First-principles data

compound	space group	case	method	result	lab value
tetradymite-type Sb2SeTe2	-	at a pressure of 2 GPa	r2SCAN+D3(BJ)	cell parameter a 4.152 angstrom; unit-cell edge length c 29.42 angstrom; theoretical density 6.551 g cm⁻³; mean NN distance 2.960 angstrom; shortest Sb–neighbor distance in the first coordination shell 2.956 angstrom; maximum first-shell bond length around antimony 2.976 angstrom	Sb2SeTe2 (tetradymite type, R-3m) at ambient pressure: a = 4.188, c = 29.937 Å
Ge2Sb2Te5	Cm	electrons	HSE06 + SOC	peak thermoelectric power factor per relaxation time at 300 K 10 ×10¹⁰ W/(m K² s); peak thermoelectric power factor per relaxation time at 600 K 29 ×10¹⁰ W/(m K² s); peak thermoelectric power factor per relaxation time at 900 K 44 ×10¹⁰ W/(m K² s)	-
Rb2SeI6	Fm-3m	-	HSEsol	computed minimum direct band gap 1.708 eV; shear modulus (VRH average) 6.15 GPa; Young's modulus (Voigt–Reuss–Hill average) 15.89 GPa; stiffness matrix element C11 18.11 GPa; stiffness matrix element C12 10.10 GPa; stiffness matrix element C44 8.19 GPa	-
La2MnVO6	P21/c	-	r2SCAN+U	nearest-neighbour V–O distance 1.92 angstrom; nearest-neighbour Mn–O distance 2.12 angstrom; nearest-neighbour La–O distance 2.39 angstrom	-
1T-hafnium disulfide	-	-	r2SCAN+rVV10 and r2SCAN	centre wavenumber of the strongest Raman band 335 cm^-1; percentage share of the strongest Raman line in the spectrum's area 78; Raman scattering efficiency of the most intense mode 2100 ×10⁻⁹ per cm per sr; total Raman scattering efficiency S 2700 ×10⁻⁹ per cm per sr; Tr(ε_∞)/3 7.49	electronic permittivity 6.2 (in the basal plane)
Mo3S7Cl4	No. 14	-	r2SCAN+rVV10	Bader volume averaged over Mo sites 12.0 Å³; Bader volume averaged over S sites 24.0 Å³; Bader volume averaged over Cl sites 29.7 Å³	-
Rb3NpF8	No. 139	-	r2SCAN+U	per-atom electron population of the occupied Rb(4p) states 6.0; occupied Rb 4p band center relative to the valence band maximum -7.60 eV; per-atom electron population of the occupied Np(6d) states 1.2; occupied Np 6d band center relative to the valence band maximum -3.47 eV; per-atom electron population of the occupied Np(5f) states 3.3; occupied Np 5f band center relative to the valence band maximum -1.35 eV	-
(C6H18N2)Cl2	No. 2	-	r2SCAN+rVV10	Cl NQCC (absolute value) 6.44 MHz; frequency of the uppermost Cl NQR line 3.27 MHz	-